Simulation summary

Within HSE (33% exact exchange), SnSe, doped with 10^19.9 cm⁻³ Na, grown at 500 °C with anion share 1 is found to have an acceptor binding energy of 0.00300 eV.

TiWCuNi intermetallic in F-43m, #216 was studied in DFT-PBE, where its electronic DOS in a window of about ±0.2 eV centered on the Fermi energy equals 1.310 states/eV per atom, its mean Fermi speed equals 2.072 10⁵ m/s, its near-E_F spin polarization equals -9.54 % and its maximum local spin moment equals 0.240 μB.

Within r²SCAN with independent particles and r²SCAN's gap, strontium phosphide (SrP) in Immm, #71 (gap: own, wavelength: 589, thickness: 500) is found to have an electronic contribution to the relative permittivity at the independent-particle level of 7.01.

Sc2ZnSe4 spinel (compare: mixture) was studied in DFT-PBE, where its DFT-PBE energy gap E_g equals 0.15 eV. In experiments on it, the band gap is 1.35 eV (powder, diffuse reflectance).

NaGaAl in P4/nmm was studied in phonons alone in PBEsol, at 300 K, where its electron MFP at 300 K equals 10.3 nm.

Within r²SCANh, α-CdSO4 is found to have an E_f of -1.55 eV per atom. Experiment gives it a formation enthalpy of -926.17 kJ/mol (298 K).

Within r²SCAN+rVV10, cesium hafnium fluoride (Cs2HfF6) in P-3m1, #164 is found to have a lowest zone-center optical phonon frequency of 64 cm⁻¹ and a wavenumber of the highest vibrational mode at the Brillouin zone center with TO–LO splitting of 586 cm⁻¹.

Within DFT-r2SCAN, Cs2Bi2Re2O11 in P3 is found to have a crystal density of 5.37 g/cm³ and an E_coh per atom of 4.83 eV per atom.

Within DFT-r2SCAN, U3TiGe5 in P63/mcm is found to have a calculated VBM–CBM gap of 0.00 eV.

Within DFT-r2SCAN, Ba7(CN2)3F8 in C2/m is found to have a net spin moment of 0.00 μ_B/atom.

LaAsTe in Pnma, #62 was studied in r²SCAN+D4, where its net spin moment equals 0.00 μ_B/atom.

Within DFT-r2SCAN, SnTeF6 in Fdd2 is found to have a volume per atom of 15.9 Å³ per atom.

Within DFT-r2SCAN, BaThO3 in Pnma is found to have a crystal density of 8.05 g/cm³ and an E_coh per atom of 6.87 eV per atom. In the lab, BaThO3 (phase not stated) shows a density of 7.66 g/cm³.

Within DFT-PBEsol, GeC in R-3m, #166 (-2.4% isotropic strain within the (0001) plane) is found to have a bulk modulus K of 196 GPa.

2H-WSe2 (+1.6% isotropic strain within the (0001) plane) was studied in HSE06@PBE, where its calculated VBM–CBM gap equals 1.25 eV. Measurements on unstrained WSe2 (layered bulk crystal, P63/mmc) find a band gap of 1.32 eV (scanning tunnelling spectroscopy).

Within DFT-PBEsol, NiAs-type SnCu in P6_3/mmc, #194 is found to have a net spin moment of 0.00 μ_B/atom.

Within DFT-PBEsol, Zn2STe in R3m, #160 ([0001] axis strained uniaxially by -1%) is found to have a C13 of 38.49 GPa, a C33 of 116.5 GPa, a C44 of 23.71 GPa, a strain-induced change in total energy of 0.878 meV/atom, an axial stress under uniaxial loading (tensile positive) of -0.982 GPa and a Poisson's ratio ν_H in the Hill approximation of 0.307.

Within DFT-r2SCAN, A15 AuZr3 is found to have a v_F (rms) of 3.38 10⁵ m/s.

Within r²SCAN+D4, SbSBr in Pmmn is found to have a crystal density of 4.47 g/cm³. In experiments on SbSBr (Pnma), the density is 4.94 g/cm³ (298 K, X-ray).

Within anisotropic Eliashberg theory in PBEsol, Zr4PtCu intermetallic in I422, #97 is found to have a T_c obtained by solving the anisotropic Eliashberg equations of 2.2 K.

Within r²SCAN+rVV10, LiTlPo in R-3m is found to have a shear modulus of 8 GPa and a Young's modulus E of 22 GPa.

CaPbSe2 in P4/mmm was studied in DFT-PBEsol, where its Debye temperature from elastic constants equals 241.5 K.

vanadium molybdenum boride (VMo4B14) in P-6m2, #187 was studied in DFT-PBE, where its crystal density equals 6.09 g/cm³, its energy above the convex hull of competing phases equals 35 meV/atom, its E_coh per atom equals 6.58 eV per atom and its density of states at the Fermi level equals 0.29 per eV per atom.

Within r²SCAN+rVV10, thallium praseodymium mercury telluride (TlPrHgTe3) in R3m, #160 is found to have a volume per atom of 35.9 Å³ per atom.